crystal  symmetry  system  functional  remark  result  experiment
orthorhombic Si<sub>8</sub>C<sub>2</sub>SnGe<sub>5</sub>  Fmm2  shear strain of +2.25% between the [100] and [010] directions  DFT (r2SCAN)  -  D(E) averaged from about 0.4 eV below to about 0.4 eV above E<sub>F</sub> 0.098 states/eV per atom; energy relative to the unstrained structure 1.472 meV/atom; stress in shear 1.125 GPa  -
Na2CeCdSe4  P2/m  -  r2SCAN+rVV10  -  mean net atomic charge of Na from Bader analysis 0.85 e; mean net atomic charge of Ce from Bader analysis 1.87 e; mean net atomic charge of Cd from Bader analysis 0.90 e; mean net atomic charge of Se from Bader analysis -1.12 e  -
AgCuV₂  P4mm  -  DFT (PBEsol)  -  softest optical mode frequency at q = 0 (negative if unstable) 150.7 1/cm; ab-plane electron-phonon resistivity at 300 K 49.13 micro-ohm cm; phonon contribution to the c-axis resistivity at 300 K 75.11 micro-ohm cm; dimensionless electron–phonon coupling λ<sub>el</sub>-ph 1.008; electron mean free path (EMFP) at 300 K 1.818 nm  -
C15 Rh<sub>2</sub>Lu  Fd-3m  -  hybrid DFT (HSE06)  -  unit-cell edge length a 7.422 Å  a = 7.422 Å (diffraction)
TlSH  Cmcm  -  DFT (r2SCAN)  -  EFG V<sub>zz</sub> (S) 15.7 ×10²¹ V/m²; asymmetry parameter η of the S EFG tensor 0.11; magnitude of the S quadrupole coupling constant 26.4 MHz; highest-frequency S NQR line 13.2 MHz  -
wolframite-type MoMgO<sub>4</sub>  P2/c  -  hybrid DFT (HSE06)  -  calculated maximum gap around the Fermi energy 4.092 eV; calculated E<sub>LUMO</sub> − E<sub>HOMO</sub> 4.092 eV  MoMgO4 (C2/m): optical gap 4.97 eV (the energy at which the edge's Urbach tails converge, from 100 to 500 K, by optical absorption, on a single crystal)
tetragonal Al<sub>2</sub>CuNi  P4/mmm  -  BEEF-vdW  -  elastic-constant Debye temperature T<sub>D</sub> 462.8 K  -
tetragonal LaTe<sub>2</sub>(111) surface  P4/nmm  terminated by La over Te  r2SCAN+rVV10  -  isotropic surface stress f (tensile positive) 1.1 N/m  -
monoclinic Ta<sub>2</sub>MnZnO<sub>8</sub>  C2  -  r2SCAN+U  -  atomic volume 11 A^3/atom  -
monoclinic Zn<sub>2</sub>Si<sub>2</sub>SbAs<sub>3</sub>  C2  Tb on the Zn site (Tb<sub>Zn</sub>)  r2SCAN with HSE06 band edges  -  photoluminescence linewidth at 300 K for recombination of a valence-band hole with the defect in charge state 0 0.30 eV  -
HfRu(110) (Pm-3m)/MgF<sub>2</sub>(110) (P4<sub>2</sub>/mnm) interface  -  -  r2SCAN+rVV10  this method failed a lab check: work of separation  work of separation 0.90 J/m²  -
tetragonal Pt<sub>2</sub>Rh<sub>9</sub>Ni  P4/mmm  -  DFT (r2SCAN)  -  resistivity × MFP, worst axis 6.76 ×10⁻¹⁶ Ω m²; transport spin polarization -14 %  -
4H-SnS<sub>2</sub>  -  -  G0W0 with spin-orbit coupling  -  calculated E<sub>g</sub> 2.1 eV  band gap 2.22 eV (4-layer polytype, optical absorption)
tetragonal Zn<sub>7</sub>AuY<sub>2</sub>  P-4m2  -  DFT (r2SCAN)  -  interband contribution to ε<sub>2</sub> at 3 eV 8.3; interband contribution to ε<sub>2</sub> at 5 eV 7.8  -
HfTi2Se6  C2/m  -1.6% biaxial strain in the (001) plane  DFT (r2SCAN)  -  D(E) averaged from about 0.2 eV below to about 0.2 eV above E<sub>F</sub> 0.071 states/eV per atom; energy relative to the unstrained structure 3.195 meV/atom; average in-plane normal stress (+ tensile, − compressive) -1.255 GPa  -
cubic CdCuAgSc  F-43m  -  r2SCAN+rVV10  -  enthalpy of formation -0.2 eV per atom  -
monoclinic CuMgF<sub>6</sub>  C2/m  -  SevenNet-0 (machine-learned potential)  doubtful: it relaxed to a cell whose proportions differ from the given one's by over 8%  B<sub>0</sub> 24 GPa  -
orthorhombic Cu<sub>2</sub>SiTe<sub>2</sub>Se  Cmc2<sub>1</sub>  -  DFT (r2SCAN)  -  shear modulus μ 28.6 GPa; modulus of elasticity in tension 74.2 GPa; negative ratio of transverse to axial strain 0.30; mass per unit volume 5.61 g/cm³; B 61.4 GPa; universal anisotropy index (5G_V/G<sub>R</sub> + K<sub>V</sub>/K<sub>R</sub> − 6) 0.34  -
tetragonal YB<sub>4</sub>  P4/mbm  -  DFT (r2SCAN)  -  single-axis rms displacement u<sub>rms</sub> (Y, 0 K) 0.035 Å; single-axis rms displacement u<sub>rms</sub> (B, 0 K) 0.053 Å  -
hexagonal PtPd<sub>3</sub>CaB  P6/mmm  -  DFT (r2SCAN)  -  average Bader volume of Ca 13.5 Å^3; average Bader volume of Pd 17.8 Å^3; average Bader volume of Pt 22.2 Å^3; average Bader volume of B 7.1 Å^3  -
rhombohedral Sn<sub>2</sub>GaZn  R3m  -  DFT (r2SCAN)  -  interband contribution to ε<sub>2</sub> at 0.5 eV 68; interband contribution to ε<sub>2</sub> at 0.75 eV 107; interband contribution to ε<sub>2</sub> at 1 eV 109; interband contribution to ε<sub>2</sub> at 1.25 eV 65; interband contribution to ε<sub>2</sub> at 1.5 eV 34; interband contribution to ε<sub>2</sub> at 2 eV 19  -
orthorhombic HgRb<sub>2</sub>Se<sub>2</sub>  Ibam  -  r2SCAN+rVV10  -  energy separation between the two highest valence bands 0.00 eV  -
BiTaO4  Pnna  O 1s core level, reference: IrO2, in space group 136  DFT (r2SCAN)  -  VBM-referenced binding energy (BE) 528.02 eV; XPS binding energy shift -1.98 eV; initial-state contribution to the core-level shift -3.20 eV; screening contribution to the core-level shift 1.22 eV  -
tetragonal Sn<sub>2</sub>Pt<sub>5</sub>  P4/mmm  -  DFT (r2SCAN)  -  C<sub>11</sub> 256 GPa; C<sub>12</sub> 158 GPa; C<sub>13</sub> 165 GPa; C<sub>33</sub> 248 GPa; C<sub>44</sub> 79.0 GPa; C<sub>66</sub> 93.4 GPa  -
Ba4BiPO  I4mm  -  r2SCAN+rVV10 and r2SCAN  -  Fröhlich polaron constant α of conduction electrons 1.30; polaronic binding energy of a conduction electron 27 meV; e⁻ polaron eff. mass 0.33 m₀; α<sub>h</sub> 1.59; polaron binding energy for holes 33 meV; polaron effective mass m<sub>p</sub>* (holes) 0.52 m₀  -
Zr2Zn2InAl  P-6m2  -  DFT (r2SCAN)  -  B<sub>0</sub> 110 GPa  -
substitutional Y on the Ti site at the C49-TiSi<sub>2</sub>(010)/Si<sub>0.5</sub>Ge<sub>0.5</sub>(001) interface  -  1.62×10¹⁴ cm⁻²  hybrid DFT (HSE06)  an idealized interface; the same calculation in r2SCAN failed its lab check  Φ<sub>Bn</sub> 0.47 eV; valence-band Schottky barrier 0.46 eV  -
Ti<sub>5</sub>Al<sub>2</sub>C<sub>3</sub>(0001) (R-3m) deposited on Ga<sub>2</sub>AsP(100) (P-4m2) [zincblende (110)]  -  -  r2SCAN+rVV10 with HSE06 band edges  this method failed a lab check: a barrier's change between two metals on one substrate  n-type Schottky barrier height 0.81 eV; p-type Schottky barrier height 0.95 eV  -
ThCr2Si2-type Ir<sub>2</sub>YSi<sub>2</sub>  -  -  DFT (r2SCAN)  -  density of states at the Fermi level with spin-orbit coupling 0.35 per eV per atom; SOC-corrected cohesive energy 6.39 eV per atom  -
Rb3MoF6  P21/c  -  r2SCAN+U  -  magnetic moment per atom 0.3 Bohr magnetons per atom  -
BPt₂Tm  P6₂22  -  DFT (r2SCAN)  -  EFG V<sub>zz</sub> (B) 1.11 ×10²¹ V/m²; magnitude of the B quadrupole coupling constant 1.09 MHz; highest-frequency B NQR line 0.549 MHz  -
tetragonal Co<sub>4</sub>ScGe<sub>2</sub>  P4<sub>2</sub>/mnm  -  r2SCAN with spin–orbit coupling  -  spin part of the magnetisation 0.78 T  -